DFT results

## C₁₀H₂₂Cl₂CuN₂ (#5)
r2SCAN+rVV10 results
mean atomic volume: 8.4 Å³ per atom
measured: volume = 8.95 Å³/atom (300 K, diffraction)

## Y₃AsTe₂ (#164), -0.75% (0001) biaxial strain
HSE06 hybrid DFT results
mean atomic volume: 27.2 Å³ per atom